DFT results

Ni6Pd2Sn3Sb [Pmm2], -0.5% uniaxial strain along [001] by DFT-r2SCAN -> density of states within about 0.4 eV of the Fermi level 0.614 states/eV per atom, energy relative to the unstrained cell 0.177 meV/atom, uniaxial stress, positive in tension -0.699 GPa
wurtzite MgS [P63mc] by DFT-PBEsol -> elastic constant C33 77.52 GPa, elastic constant C44 17.66 GPa, Poisson's ratio (Hill average) 0.362, longitudinal speed of sound in a polycrystal 6.276 km/s, transverse speed of sound in a polycrystal 2.922 km/s, elastic Debye temperature 346.9 K
CuBr₃ [No. 166], constrained to the AgBr₃ lattice by DFT-r2SCAN -> lowest optical phonon at the zone centre (negative if imaginary) -77.02 cm⁻¹
CuZn₂AlS₄ [No. 121] by an optimally tuned hybrid with spin-orbit coupling -> calculated band gap 3.50 eV
Sc3RuC4 on Si(001) by r²SCAN with HSE06 band edges (remark: this method failed its lab check) -> electron barrier 0.17 eV, hole barrier 0.95 eV
RhAu4Zn5 [P4/mmm] by DFT-r2SCAN -> mean Bader charge (Rh) -0.53 e, mean Bader charge (Au) -0.60 e, mean Bader charge (Zn) 0.59 e
15R-zinc sulfide [No. 160] by r²SCAN+D4 -> volume 19.4 Å³ per atom [experimental value: volume 19.85 Å³/atom (15-layer polytype, diffraction)]
GaAlAsP [No. 160] by DFT-r2SCAN -> refractive indices for light polarised (across c) 2.990, refractive indices for light polarised (along c) 3.001